When triclinic Ca4NiAu7 [P1] is calculated with r2SCAN, the modulus of elasticity in shear is 20 GPa and the tensile modulus is 55 GPa.

We ran GW (G0W0@r2SCAN) on α-GeSe and found that its calculated direct band gap is 1.53 eV, its quasi-particle pole strength at the valence band top is 0.77, its CBM quasiparticle weight Z is 0.78, its calculated band gap including spin-orbit coupling is 1.51 eV and its calculated minimum direct band gap with spin-orbit coupling is 1.51 eV. In the lab, it shows a smallest direct gap of 1.15 eV (single crystal, room-temperature absorption) and a band gap of 1.08 eV (powder, optical reflectance).